Computed values

1. Al2GeO (space group I-42d, tetragonal), electron transport: r2SCAN with spin–orbit coupling (remark: The undoped crystal's own electrons and holes change the coefficient by 10 μV/K or more up to 10²⁰ per cm³ at 300 K, up to 10²⁰ at 600 K and up to 10²⁰ at 900 K, and the second set's often at heavier doping and lower temperature too. Those values, of which some even have their sign reversed, hang on the overlap, and on giving electrons and holes the same relaxation time. r2SCAN can close a real gap. HSE06 gives these bands no gap) (PF/τ)_max (300 K) 1.4 ×10¹⁰ W/(m K² s), (PF/τ)_max (600 K) 6.1 ×10¹⁰ W/(m K² s), (PF/τ)_max (900 K) 13 ×10¹⁰ W/(m K² s)
2. orthorhombic PtSi(101) grown on orthorhombic PtO2(010): r2SCAN+rVV10 (remark: this method failed a lab check: work of separation) work of interfacial separation 2.97 J/m^2
3. trigonal NiTe2(0001) grown on orthorhombic GeF2(101): r2SCAN+rVV10 (remark: this method failed a lab check: work of separation) work of interfacial separation 0.22 J/m^2
4. YGe2 (space group Cmmm, orthorhombic): r2SCAN cell volume per atom 21 Å^3/atom
5. Ga2Zn2ZrSc (space group P-3m1, trigonal): r2SCAN number of 4s electrons per gallium atom in filled states 1.3, centre of gravity of the occupied Ga 4s states with respect to the Fermi energy -7.07 eV, number of 4p electrons per gallium atom in filled states 3.0, centre of gravity of the occupied Ga 4p states with respect to the Fermi energy -2.76 eV
6. MgCN2 (space group R-3m): r2SCAN lowest optical phonon frequency at Γ (imaginary shown as negative) 261.3 1/cm, κ_ph(300 K) perpendicular to the c axis 24.11 W/(m·K)
7. SnIn2AgBa (space group I4mm, tetragonal): r2SCAN imaginary dielectric function ε_2 (interband only) at 3 eV 13, imaginary dielectric function ε_2 (interband only) at 5 eV 3.8
8. Ga2MgTe2Se2 (space group C2, monoclinic): rev-vdW-DF2 (remark: doubtful: it includes the strain energy of another functional's geometry) formation enthalpy -0.6 eV per atom
9. antifluorite K2Te, lithium in an interstitial position, in the growth that favours it most: r2SCAN+rVV10 with HSE06 band edges (remark: further charges may be stable) defect formation energy E^f for a mid-gap Fermi level 0.16 eV
10. PtLa (space group Pnma, orthorhombic): r2SCAN interband ε_2 averaged over 800–2500 nm 32
11. Ga3Mn (space group P4_2/mnm, tetragonal), (1 1 1) slab, terminated by a half layer of Ga, with Ga beneath: r2SCAN magnetic moment within the atomic spheres of the uppermost Mn atoms 3.21 Bohr magnetons
12. In2Se3 (space group Cmc2_1, orthorhombic), carriers: electrons: HSE06 with spin-orbit coupling where it matters, at 300 K m*_DOS,e (HSE06) 0.29 m0
13. ZnPtCoTi (space group F-43m, cubic): PBEsol resistivity at room temperature with current parallel to a 35 μΩ-cm, ρ (I ∥ c) at room temperature 46 μΩ-cm
14. Zn3Pt2Zr (space group P6/mmm, hexagonal): r2SCAN intensity reflection coefficient at 450 nm 50 %, intensity reflection coefficient at 550 nm 49 %, intensity reflection coefficient at 633 nm 54 %, intensity reflection coefficient at 650 nm 57 %
15. Mg2BO3F (space group Pnma, orthorhombic), fluorine self-interstitial: r2SCAN with HSE06 band edges (remark: further charges may be stable) ZPL of the conduction-band-to-defect transition (initial charge state 0) 4.01 eV, reorganization energy for electron capture by the q = 0 defect 1.86 eV, mean phonon energy ħω for electron capture at q = 0 92 meV, Huang–Rhys factor (lower bound) for electron capture in the 0 charge state 20.3, classical nonradiative multiphonon (NMP) barrier for electron capture in charge state 0 0.62 eV, PL peak position for radiative electron capture by the 0 charge state 2.15 eV
16. Zn2Pt2MgY (space group P-3m1, trigonal): r2SCAN absorption cross section per unit volume of a small sphere in water from 400 to 700 nm 21 μm²/μm³, absorption cross section per unit volume of a small sphere in water from 700 to 1350 nm 4.7 μm²/μm³
17. NbNaO3 (space group P4mm, tetragonal): PBEsol cell volume per atom 12 Å^3/atom [experiment: NbNaO3 (Pbcm): volume = 11.92 Å³/atom (diffraction)]
18. Na6(SO4)2IF (space group Fm-3m): r2SCAN number of 2p electrons per fluorine atom in filled states 5.8, F 2p-band center vs. VBM (occupied states) -2.63 eV
19. CaSeO4 (space group I41/a), Mg on Ca's site, in equilibrium with the phases into which the crystal would decompose: r2SCAN with HSE06 band edges (remark: further charges may be stable) ΔE_f(q = +2) with the Fermi energy at the VBM -0.06 eV, ΔE_f(q = 0) with the Fermi energy at the VBM 1.16 eV
20. PdZn2O4 (space group Imma, orthorhombic): r2SCAN average on-site force constant of Zn 157 N/m, average on-site force constant of Pd 593 N/m, average on-site force constant of O 217 N/m
21. PtHfSSe3 (space group Pm, monoclinic): rVV10 compression modulus 40 GPa
22. Sc2SrO4 (space group Cmcm, orthorhombic), p-type conduction: HSE06 with spin–orbit coupling thermopower S with 1e+18 carriers/cm³ at 600 K 812 μV K⁻¹, thermopower S with 1e+19 carriers/cm³ at 600 K 614 μV K⁻¹, thermopower S with 1e+20 carriers/cm³ at 600 K 416 μV K⁻¹, thermopower S with 1e+21 carriers/cm³ at 600 K 223 μV K⁻¹
23. Co3IrHf2 (space group R-3m, rhombohedral): HSE06 (remark: doubtful: the cells may be in different spin or electronic states, so their differences needn't come from the stated change) lowest optical phonon frequency at Γ (imaginary shown as negative) 66.06 1/cm
24. PtGeO4 (space group Cmmm, orthorhombic): r2SCAN nearest-neighbour Ge–O distance 1.88 Å, nearest-neighbour Pt–O distance 1.99 Å
25. Mg5S2Te3 (space group I-4m2, tetragonal), +3.6% shear strain between [110] and [001]: r2SCAN theoretical electronic band gap 2.9 eV
26. CdGaAsS (space group R3m), S on As's site, in the growth that favours it most: r2SCAN with HSE06 band edges defect formation energy E^f for a mid-gap Fermi level 0.23 eV
27. C5H7N11O6 (space group P-1, triclinic): vdW-DF-cx (remark: doubtful) hole effective mass (harmonic mean over directions) 5.334 m0
28. AuLaSrTe3 (space group Pnma, orthorhombic): r2SCAN+rVV10 rms displacement u_rms of Au along [100] at T = 298 K 0.155 Å, u_rms(Au) along b at 298 K 0.208 Å, Au c-axis RMS displacement at 298 K 0.158 Å, rms displacement u_rms of Te along [100] at T = 298 K 0.118 Å, u_rms(Te) along b at 298 K 0.114 Å, Te c-axis RMS displacement at 298 K 0.109 Å
29. Bi2AuLiSe4 (space group P2/m, monoclinic): PBEsol formation enthalpy -0.4 eV per atom
30. GaFeCrC (space group P-3m1, trigonal): r2SCAN maximum spin moment within an atomic sphere 2.01 Bohr magnetons
31. BaTe3 (space group P-42_1m, tetragonal), p-type conduction: HSE06 with spin–orbit coupling thermopower S with 1e+18 carriers/cm³ at room temperature 665 μV K⁻¹, thermopower S with 1e+19 carriers/cm³ at room temperature 467 μV K⁻¹, thermopower S with 1e+20 carriers/cm³ at room temperature 274 μV K⁻¹, thermopower S with 1e+21 carriers/cm³ at room temperature 104 μV K⁻¹
32. WFeO4 (space group P-1, triclinic): r2SCAN+U formation enthalpy -2.0 eV per atom [experiment: WFeO4 (P2/c): formation enthalpy = -1155 kJ/mol (298 K)]